Simulation summary

| compound | symmetry | system | theory | remark | mean atomic volume [Å³ per atom] | lab value |
|---|---|---|---|---|---|---|
| C4NaO12Zn3 | R32 | - | r²SCAN | - | 10.2 | - |
| Ba3O9SrTa2 | P6_3/m | +0.8% (0001) biaxial strain | SevenNet-l3i5 (machine-learned potential) | - | 17.2 | unstrained Ba3O9SrTa2 (P63/m): volume 16.35 Å³/atom (diffraction) |
| Mg4Zn3 | P6_3/m | - | r²SCAN | - | 18.1 | - |
| PtSc6Sn2 | P-62m | - | r²SCAN | - | 22.7 | - |
| C4CaSe4 | I4_1/amd | - | r²SCAN | - | 27.4 | - |
| U2N3 | P-3m1 | - | r²SCAN | - | 13.7 | volume 13.82 Å³/atom (diffraction) |
| ErPt | Cmcm | - | r²SCAN | - | 21.3 | - |
| Hf2N4VZr | Pmmm | - | HSE06 | - | 11.2 | - |
| CoHoSi | Pnma | - | r²SCAN | - | 16.4 | - |
| N3NbWZr | P-3m1 | - | r2SCAN+rVV10 | - | 10.9 | - |
| Nb3Ni2Pt3 | Immm | - | r²SCAN | - | 14.8 | - |
| BiTiZr2 | P4/mmm | - | r²SCAN | - | 22.3 | - |
| PtSi | C2/m | - | PBEsol | - | 16.0 | PtSi (Pnma): volume 14.95 Å³/atom (diffraction) |
| FeNbO6PbSr | F-43m | - | r²SCAN | not the ground state | 12.7 | - |
| Pb3SSe2 | P-3m1 | - | r2SCAN+rVV10 | - | 28.0 | - |
| Fe6GaSn | P-6m2 | - | N12 | - | 12.4 | - |
| Os3Pd4 | C2/m | - | r²SCAN | - | 14.5 | - |
| MoNbP3V | R3 | -1.6% (0001) biaxial strain | r2SCAN+D3(BJ)-ATM | - | 14.2 | - |
| ScGeSbTe4 | Pnma | - | r²SCAN | - | 32.1 | - |
| ORb3 | C2/m | - | optB86b-vdW | - | 45.9 | - |
| Na3HO | P21/m | - | r²SCAN | - | 14.2 | - |
| rock-salt SSn | - | pressurized to 3 GPa | MACE-MPA-0 (machine-learned potential) | - | 24.0 | SSn (Fm-3m) at ambient pressure: volume 24.39 Å³/atom (diffraction) |
| Ba2GaH2LiP2 | P-4m2 | - | r²SCAN | - | 20.3 | - |
| In2Li2S6Si | Cc | - | r²SCAN | - | 22.4 | volume 21.87 Å³/atom (296 K, diffraction) |